Calculated properties

Calculations on electrons in Ba3GeO5 (P-43m) with HSE06 + SOC yield a largest ratio of power factor to scattering time at 300 K of 2.7 ×10¹⁰ W/(m K² s), a largest ratio of power factor to scattering time at 600 K of 7.3 ×10¹⁰ W/(m K² s) and a largest ratio of power factor to scattering time at 900 K of 13 ×10¹⁰ W/(m K² s).

When La2O3 (P-3m1) is measured, the bulk modulus is 113 GPa (powder, high-pressure equation of state). With r2SCAN, we obtain for hexagonal La₂O₃ (P3̄m1) a bulk modulus B of 122 GPa.

Calculations on orthorhombic Ga₄RhNiY₂ (Amm2) with r2SCAN yield an Y 4d PDOS at E_F (states/eV/Y atom) of 0.71, a Ni 3d PDOS at E_F (states/eV/Ni atom) of 0.43, a Rh 4d PDOS at E_F (states/eV/Rh atom) of 0.40, a Ga 4s PDOS at E_F (states/eV/Ga atom) of 0.038 and a Ga 4p PDOS at E_F (states/eV/Ga atom) of 0.37.

With r2SCAN, we obtain for rhombohedral YSb₅O₁₂ (R3̄m) (at 300 K) a third-order force as a percentage of the second-order force for classical thermal displacements of 14, a 4ph percentage of the scattering rate of heat-carrying modes of 19 and a coherence contribution to lattice thermal conductivity in percent of 40.